Within r2SCAN, rhombohedral Ti-W compound TiW$_7$ (space group R$\bar{3}$m, No. 166) is found to have a bulk modulus of 291 GPa.
Within PBEsol, a (100)-oriented surface of tetragonal Ru-Co-Ni-Al compound RuCoNiAl (space group I$\bar{4}$m2, No. 119) (3.6 Å film) is found to have a mean distance to the nearest neighbour of 2.413 Å, a distance between the film's outermost nuclei of 2.223 Å and a shortest distance between two atoms of 2.386 Å.
The (110) surface of In3GaSb4 (space group P-43m) (ending in Sb over 2 In, from the bulk band edges) was studied in r²SCAN+rVV10, where its surface electron affinity equals 4.5 eV.
rhombohedral Ag-Ga-Al compound AgGaAl$_2$ (space group R$\bar{3}$m, No. 166) was studied in r2SCAN, where its volume equals 17 Å³ per atom.
Within r²SCAN+rVV10 shifted to the HSE06 gap, monoclinic rubidium lithium scandium bromide (RbLiScBr$_5$) (space group C2/c, No. 15) is found to have an onset of direct absorption at 1 per μm of 4.43 eV, a theoretical onset above band gap of 0.15 eV, an onset of direct absorption at 10 per μm of 4.64 eV, a direct absorption at 589 nm of 0.00 per μm and an efficiency of an ideal solar cell 0.5 μm thick by direct absorption of 0.0 %.
Ca3PdAu2Sn3 (space group P-62m) was studied in r2SCAN, where its colour CIELAB (L*) equals 79, its colour CIELAB (a*) equals -1, its colour CIELAB (b*) equals 5 and its colour CIELAB (C*) equals 5.
Within r2SCAN, insizwaite (Bi$_2$Pt) is found to have a plasma energy of 3.4 eV, a root mean square Fermi speed of 0.64 ×10⁶ m/s, a coupling weighted logarithmic mean phonon energy of 8.9 meV, a coupling weighted root mean square phonon energy of 11 meV, a lambda times mean square phonon energy of 28 meV² and a phonon energy below which half of lambda lies of 9.2 meV.
(NH4)2Mn(H2P2O7)2·2H2O (space group P-1) was studied in r²SCAN+U+rVV10 shifted to the HSE06 gap, where its refractive index at 589 nm (at 39° from a) equals 1.53, its refractive index at 589 nm (at 45° from b) equals 1.54 and its refractive index at 589 nm (at 20° from c) equals 1.57.
P42/mnm SnO2(110) on P42/mbc PdSe(110) was studied in r²SCAN+rVV10, where its shortest distance across equals 1.85 Å.
Pt8ZnB2 (space group #12) was studied in r2SCAN, where its theoretical band gap equals 0.0 eV.
Within rMS-RPBEl, tetragonal Cd-Au-Al compound CdAu$_2$Al (space group P4/mmm, No. 123) is found to have an energy of formation of -0.3 eV per atom.
Within HISS+SOC, trigonal Sn$_3$Pb$_3$S$_2$Se$_4$ (space group P$\bar{3}$m1, No. 164) (+2.25% uniaxial strain along [1-100]) is found to have a volume of 27 Å³ per atom.
The point defect Ta$_{\mathrm{V}}$ in tetragonal potassium vanadium oxide (K$_3$VO$_8$) (space group I$\bar{4}$2m, No. 121) (1 in 4) was studied in DD-PBE0 (remark: doubtful), where its theoretical widest gap near the Fermi level equals 5.118 eV.
Within r²SCAN+rVV10, Pm-3m TaIr3(111) on P-3m1 CaCd2Sb2(0001) is found to have a shortest distance across of 2.75 Å and an interface dipole of 2.13 eV.
Within r²SCAN with spin–orbit coupling, p-type conduction in cubic lithium magnesium arsenide (LiMgAs) (space group F$\bar{4}$3m, No. 216) is found to have a highest power factor over relaxation time (300 K) of 11 ×10¹⁰ W/(m K² s), a highest power factor over relaxation time (600 K) of 40 ×10¹⁰ W/(m K² s) and a highest power factor over relaxation time (900 K) of 77 ×10¹⁰ W/(m K² s).
In the lab, C2H4N12 (P21/c) shows a volume of 10.91 Å³/atom (153 K, diffraction). Within r²SCAN+rVV10, monoclinic C$_2$H$_4$N$_{12}$ (space group P2$_1$/c, No. 14) is found to have a volume of 10 Å³ per atom.
monoclinic Cu$_4$Tl$_3$NaTe$_2$O$_{12}$ (space group C2/m, No. 12) (at 300 K) was studied in r2SCAN, where its median speed (heat carriers along the worst direction) equals 0.74 km/s and its median lifetime (heat carriers along the worst direction) equals 1.2 ps.
Co hopping between interstitial positions in tetragonal strontium titanium oxide (SrTiO$_3$) (space group I4/mcm, No. 140) (tetragonal, doubly positive, unpaired electrons: 1) was studied in r2SCAN (remark: The search reached its limit of time before it had tried every likely hop, so a lower path is likelier than usual; If the spin changes on the way, to 3 unpaired electrons, the barrier in r2SCAN could be as low as 1.56 eV; If the spin changes on the way, to 3 unpaired electrons, the barrier in HSE06 could be as low as 1.48 eV), where its migration barrier (in all three dimensions) equals 1.70 eV.
Within r2SCAN, BaPdAlSi2 (space group #119) is found to have a shear modulus of 47.4 GPa, a Young's modulus of 119 GPa, a Poisson ratio of 0.26, a density of 5.39 g/cm³, a hydrostatic bulk modulus of 81.3 GPa and a universal anisotropy index of 0.19.
monoclinic Rh$_4$Si$_3$P (space group Pm, No. 6) was studied in r2SCAN, where its resistivity times mean free path along worst axis equals 80.4 ×10⁻¹⁶ Ω m².
Within r2SCAN, Cu2PdSe3 (space group C2/m) is found to have a states at the Fermi level per eV per atom of its element (Cu 3d) of 0.42, a states at the Fermi level per eV per atom of its element (Pd 4d) of 0.60 and a states at the Fermi level per eV per atom of its element (Se 4p) of 0.83.
Within LDA, the (11-20) surface of YZnAsO (space group R-3m) (3.9 Å film) (remark: doubtful: it includes the strain energy of another functional's geometry) is found to have a surface energy of 1.0 J/m².
Within r2SCAN, tetragonal Cr-Pd-Au compound Cr$_3$Pd$_{12}$Au (space group P4/mmm, No. 123) is found to have an energy of formation of -0.1 eV per atom.
As measured, BeGeN2 (Pmc21) has a band gap of 4.9 eV (powder, diffuse reflectance). chalcopyrite BeGeN$_2$ was studied in HSE06, where its theoretical smallest direct gap equals 4.563 eV, its shear modulus (Hill average) equals 157.1 GPa, its Young's modulus (Hill average) equals 378.4 GPa, its elastic constant C11 equals 340.1 GPa, its elastic constant C12 equals 145.7 GPa and its elastic constant C13 equals 145.1 GPa.